Calculated properties

crystal	symmetry	case	expt.	functional	remark	calculated bandgap energy [eV]
TiHf2O3N2	Cmc2_1	-	-	HSE06 hybrid DFT	-	3.60
CuNiY	P-6m2	-	-	r2SCAN meta-GGA	-	0.00
Rb2AgAu3I8	C2/c	-	-	r2SCAN+rVV10	-	0.77
InAgTeSe	Cc	-	-	r2SCAN+rVV10	-	0.44
CaTe	F-43m	at 1.5 GPa	CaTe (Fm-3m) at ambient pressure: optical gap = 4.1 eV	r2SCAN meta-GGA	-	3.37
In2MgSe2Te2	C2	-	-	TASK	-	2.36
CuCeSrSe4	P2_1/m	-	-	HSE06 hybrid DFT	-	0.00
AuAgBa2O4	C2/m	cell parameters taken from Sr2AgAuO4	-	HSE06 hybrid DFT	-	2.65
SnZnSrSe4	Fdd2	-	SnZnSrSe4 (orthorhombic): band gap = 2.14 eV	HSE06 hybrid DFT	-	2.58
Ir2Si3Ge	Pm	-	-	HSE12s	-	0.00
Ba3SrO4	R-3m	-	-	HSE06 hybrid DFT	-	3.58
NaAgZnSnS4	I-4	+2% biaxial strain in the (100) plane	-	PBEsol+U	-	0.90
CdI2-type ZrTe2	-	-	-	HSE06 hybrid DFT	-	0.00
Ga3Pd2La3	P-62m	-	-	r2SCAN meta-GGA	-	0.00
RhNaKCl6	P312	-	-	r2SCAN+rVV10	-	0.06
Zn3HgS4 (11-20)	P3m1	t_film = 9.6 Å	-	HSE06 hybrid DFT	-	2.65
ZrPbO3	R-3	-	-	HSE06 hybrid DFT	doubtful: it relaxed to a cell whose proportions differ from the given one's by over 8%	4.04
Ru4YP2 (001)	P4_2/mnm	t_film = 3.7 Å	-	HSE12s	-	0.00
ScAs3Se2Te4	R3m	-	-	vdW-DF-cx	-	0.36
Rh2Ni17O20	P1	-	-	r2SCAN+U	-	1.68
CuPdSc2	P4/mmm	-	-	r2SCAN meta-GGA	-	0.00
NaK2AsCl6	R-3	-	-	HSE06 hybrid DFT	-	4.17
Zr3Sr4O10	Pbca	-	-	HSE06 hybrid DFT	-	5.30
Nd4N2Se3	C2/c	-	-	HSE06 hybrid DFT	4f levels left out	2.14
Zn2Si2As3P	C2	-	-	HSE06 hybrid DFT	-	1.80
K2ThPuTe4	P2/m	-	-	HSE06 hybrid DFT	-	0.00
RuAg (11-20)	R-3m	t_film = 8.1 Å	-	r2SCAN meta-GGA	-	0.00
MoTa2S5Se	Cm	+4.5% shear, axes [100] and [010]	-	HSE06+D3(BJ)	-	0.00
perovskite YGaO3	Pnma	-	-	GW (G0W0 from r2SCAN)	-	6.43
HfPbO3	R3m	-	HfPbO3 (perovskite, Pbam): band gap = 3.4 eV (optical measurement)	HSE06 hybrid DFT	-	4.18
BSe	R3m	-	-	HSE06+D3	-	2.43
RhTl2LiCl6	P-3m1	-	-	HSE06 hybrid DFT	-	3.04